Computed values

crystal  symmetry  system  expt.  functional  remark  result
Pt5ZrP  P4/mmm  -  -  r2SCAN  -  electrons per atom (filled shells, Zr 4d) 2.9; band centre from the Fermi level (filled shells, Zr 4d) -4.34 eV; electrons per atom (filled shells, Pt 5d) 8.9; band centre from the Fermi level (filled shells, Pt 5d) -4.25 eV; electrons per atom (filled shells, P 3p) 3.5; band centre from the Fermi level (filled shells, P 3p) -6.56 eV
lithium arsenide  Pm-3n  -  -  HSE06  -  computed smallest direct gap 1.531 eV
Fe2CuGe2  Pmma  compare: mixture  -  PBEsol against the same mixture relaxed again  -  energy in PBEsol above the mixture of its competing phases -97 meV per atom
RhMoTi2  P4/mmm  -  -  r2SCAN  -  electrons per atom (filled shells, Ti 3d) 2.8; band centre from the Fermi level (filled shells, Ti 3d) -1.93 eV; electrons per atom (filled shells, Mo 4d) 5.5; band centre from the Fermi level (filled shells, Mo 4d) -1.85 eV; electrons per atom (filled shells, Rh 4d) 8.3; band centre from the Fermi level (filled shells, Rh 4d) -3.17 eV
TiGaSe3  Pnma  -  -  r²SCAN + SOC  -  orbital moments (spins along b, Ti) -0.015 μB; orbital moments (spins along c, Ti) -0.013 μB
ordered GeS0.5Te0.5  R3m  at 6 GPa  -  GLLB-SC  -  computed band gap 0.38 eV
Ba3SiF  C2/m  -  -  r²SCAN+rVV10  metallic, and in good metals electrons carry most of the heat  bulk over shear modulus 1.78; longitudinal sound speed 2.72 km/s; transverse sound speed 1.54 km/s; mean sound speed 1.72 km/s; Debye temperature 154 K; minimum lattice thermal conductivity 0.29 W/(m K)
a-Si24.8K12.2Mg3.7O59.3  -  -  -  r²SCAN+rVV10  a learned potential made the glass; the cells have voids; this method failed its lab check; its conductivities tend to be low  Allen-Feldman thermal conductivity (100 K) 0.361 W/(m K); Allen-Feldman thermal conductivity (150 K) 0.471 W/(m K); Allen-Feldman thermal conductivity (200 K) 0.545 W/(m K); Allen-Feldman thermal conductivity (250 K) 0.598 W/(m K); Allen-Feldman thermal conductivity (400 K) 0.693 W/(m K); Allen-Feldman thermal conductivity (500 K) 0.727 W/(m K)
BP(001)/IrSi interface  -  -  -  r2SCAN  -  interface energy 1.06 J/m²
C6H10Br2HgN2S4  P-1  at 3 GPa  C6H10Br2HgN2S4 (P-1) at ambient pressure: volume 14.02 Å³/atom (293 K, diffraction)  PET-MAD-S 1.6+D3(BJ) (machine-learned potential)  -  volume 11.9 Å³/atom
Zr2Pd2InBi  I-42d  -  -  PBEsol  -  hole mass (harmonic mean over directions) 0.625 m_e; shear modulus (Hill average) 52.92 GPa; Young's modulus (Hill average) 138.7 GPa; elastic constant C11 184.5 GPa; elastic constant C12 91.33 GPa
ordered Sc0.125Ga0.875N  Cm  (021) surface plane  -  r2SCAN  -  surface energy 1.72 J/m2
Zr2BeSi2As2  P-4m2  -  -  PBEsol  -  shear modulus 87 GPa; Young's modulus 211 GPa
SnBi3Rb3S8  R-3m  -  -  r²SCAN+rVV10  -  volume 29.4 Å³/atom
TiN(110)/ML MoS2 junction  -  -  -  r²SCAN+rVV10  -  unrelaxed work of separation 1.328 J/m²; spacing 2.496 Å; work function of the contact 3.068 eV; change of vacuum level on adding the sheet 1.478 eV
Al6ZnPd5  P2/m  -  -  r2SCAN  -  mean Bader charge (Pd) -1.94 e; mean Bader charge (Zn) -0.64 e; mean Bader charge (Al) 1.72 e
LaCa14Ba  P4/mmm  -  -  r2SCAN  -  density 1.96 g/cm³
ZnSe(100)/AlAs(100) heterojunction, coincidence cell 2  -  -  the interface of AlAs with ZnSe: valence band offset 0.2 eV (in size, (001) face, Se-rich interface)  r²SCAN+rVV10 with HSE06 band edges  -  valence offset (film less substrate) -0.11 eV
ZnInGaO4  R3m  interstitial O, in the growth that favours it most  -  r²SCAN with HSE06 band edges  -  formation energy with Fermi level in mid gap 2.91 eV
Zr6CB5  P4/mmm  -  -  SevenNet-l3i5 (machine-learned potential)  without LO-TO splitting  top optical phonon 571 cm-1
Ca6Zn16N  Im-3m  Zn migration by the interstitial mechanism, path: the easiest  -  r²SCAN on a learned potential's paths  -  migration barrier 0.05 eV
PtGeSe  Pca21  -  -  r2SCAN  -  electron mass (along c) 0.15 m_e; electron mass (along a) 0.19 m_e; electron mass (along b) 0.25 m_e
Os3NiY2  R-3m  -  -  HSE06  -  computed band gap 0.00 eV
CoMgCuO3  P21/c  -  -  r²SCAN+U  -  volume 9.6 Å³/atom